{"formula": "MgGaGe", "sg": "R-3m", "xc": "DFT (r2SCAN)", "mean Bader charge (Mg) [e]": 1.54, "mean Bader charge (Ga) [e]": -0.04, "mean Bader charge (Ge) [e]": -1.50}
{"formula": "CrCo2Ni5", "sg": "Pbam", "xc": "DFT (r2SCAN)", "electrons per atom (filled shells, Cr 3d)": 5.1, "band centre from the Fermi level (filled shells, Cr 3d) [eV]": -2.83, "electrons per atom (filled shells, Co 3d)": 7.7, "band centre from the Fermi level (filled shells, Co 3d) [eV]": -3.05, "electrons per atom (filled shells, Ni 3d)": 8.8, "band centre from the Fermi level (filled shells, Ni 3d) [eV]": -2.38}
{"formula": "Sc₄AsSe₃", "sg": "Cmmm", "xc": "DFT (r2SCAN)", "absorption of a small sphere in water (400 to 700 nm) [μm²/μm³]": 16, "absorption of a small sphere in water (700 to 1350 nm) [μm²/μm³]": 23}
{"formula": "Cs2Cd3Te4", "sg": "Ibam", "xc": "r²SCAN+rVV10", "shear modulus [GPa]": 10.3, "Young's modulus [GPa]": 26.4, "Poisson ratio": 0.28, "density [g/cm³]": 5.42, "hydrostatic bulk modulus [GPa]": 20.2, "universal anisotropy index": 0.16, "experiment": "Cs2Cd3Te4 (phase not stated): density 5.54 g/cm³"}
{"formula": "WOI3", "sg": "P42/mnm", "xc": "r²SCAN+U+rVV10 and HSE06", "strongest infrared line [cm-1]": 484, "strongest infrared line's intensity [km/mol]": 7100, "total infrared intensity [km/mol]": 7670, "highest polar longitudinal frequency [cm-1]": 696}
{"formula": "tetragonal ZrO₂ (001) covered by Ba₂ZrO₄ (001)", "xc": "r²SCAN+rVV10 with HSE06 band edges", "valence offset (film less substrate) [eV]": 3.77, "conduction offset (film less substrate) [eV]": 2.69}
{"formula": "HfCuGe₂", "sg": "P4/nmm", "xc": "PBEsol+SOC", "phonon-limited resistivity at 300 K [μΩ cm]": 22.0}
{"formula": "C₁₀H₁₂ClN₃O", "sg": "P-1", "xc": "r²SCAN+rVV10", "gap slope with pressure [meV/GPa]": -61.6, "theoretical gap slope with log volume [eV]": 0.86, "hydrostatic bulk modulus [GPa]": 14.0}
{"formula": "KMg4Sb3", "sg": "P4/mmm", "xc": "r²SCAN+rVV10", "energy above hull [meV/atom]": 8, "cohesive energy [eV/atom]": 2.66, "density [g/cm³]": 3.47, "formation energy with spin-orbit coupling [eV/atom]": -0.584}
{"formula": "BiAs7S12", "sg": "Pm", "case": "-0.8% biaxial strain in the (010) plane", "xc": "rVV10", "volume [Å³ per atom]": 22.9}
{"formula": "W₄ReMo₃Sn₄", "sg": "Amm2", "case": "-1.5% biaxial strain in the (100) plane", "xc": "DFT (LDA)", "density of states within about 0.4 eV of the Fermi level [states/eV per atom]": 0.434}
{"formula": "Cs₇Rb₂OTe", "sg": "Cmcm", "xc": "DFT (r2SCAN)", "remark": "the magnetic order is undecided", "largest atomic moment [μB]": 0.03, "magnetisation [T]": 0.01, "size of the spin polarisation at Fermi level [%]": 9}
{"formula": "Mg2HfTiN4", "sg": "C2", "case": "(101) surface", "xc": "the study of adsorption in HSE06+D4 (starting from r²SCAN+rVV10's structures)", "adsorption energy of CO by HSE06+D4 [eV]": -1.01}
{"formula": "C₈H₁₄N₄NiO₈", "sg": "C2/c", "xc": "r²SCAN+rVV10 shifted to the HSE06 gap", "refractive index at 589 nm (along b)": 1.60, "refractive index at 589 nm (at 17° from a)": 1.77, "refractive index at 589 nm (at 36° from c)": 1.98}
{"formula": "Zr4Co2In5", "sg": "P2/m", "xc": "DFT (r2SCAN)", "largest atomic moment [μB]": 1.07, "magnetisation [T]": 0.00, "size of the spin polarisation at Fermi level [%]": 0.00, "lead of parallel spins over the best other order [meV per magnetic atom]": -35}
{"formula": "Cs₂LiPuI₆", "sg": "C2/m", "xc": "r²SCAN+rVV10", "formation energy [eV per atom]": -1.59}
{"formula": "Mg₃Sb₂ (magnesium antimonide)", "sg": "R-3c", "xc": "r²SCAN+rVV10", "field gradient Vzz (Mg) [×10²¹ V/m²]": 1.25, "field gradient's asymmetry (Mg)": 0.05, "quadrupole coupling size (Mg) [MHz]": 6.03, "highest NQR line (Mg) [MHz]": 1.81, "field gradient Vzz (Sb) [×10²¹ V/m²]": -0.89, "field gradient's asymmetry (Sb)": 0.00}
{"formula": "TiMnSi₂", "sg": "Pbam", "xc": "DFT (r2SCAN)", "magnetic moment [μB per atom]": 0.00}
{"formula": "PrSF (001) covered by CdBr₂ (0001) [4H polytype]", "xc": "r²SCAN+rVV10 with HSE06 band edges", "remark": "4f levels left out", "valence offset (film less substrate) [eV]": -0.982, "conduction offset (film less substrate) [eV]": 0.829}
{"formula": "Li2BaSiSe4", "sg": "I-42m", "case": "temperature: 300, bands: hse06, carriers: holes, doping: 19", "xc": "strained cells' levels (r²SCAN, without spin-orbit coupling)", "holes' deformation potential [eV]": 1.3}
{"formula": "LaMg₆Cu₂", "sg": "P4/mmm", "xc": "DFT (r2SCAN)", "resistivity times mean free path along worst axis [×10⁻¹⁶ Ω m²]": 16.3}
{"formula": "V₄O₃F₉", "sg": "P1", "xc": "r²SCAN+U", "mean Bader basin volume (V) [Å³]": 7.2, "mean Bader basin volume (O) [Å³]": 15.1, "mean Bader basin volume (F) [Å³]": 13.9}
{"formula": "cubic BaFeO₃", "case": "+1.2% uniaxial strain along [111]", "xc": "SCAN", "magnetic moment [μB per atom]": 0.80, "experiment": "unstrained BaFeO3 (cubic perovskite, Pm-3m): saturation moment per atom 0.7 μB (powder, in a saturating field, magnetisation)"}
{"formula": "Y4MgAgAl2", "sg": "R-3m", "xc": "DFT (r2SCAN)", "reflectance (450 nm) [%]": 52, "reflectance (550 nm) [%]": 51, "reflectance (633 nm) [%]": 55, "reflectance (650 nm) [%]": 55}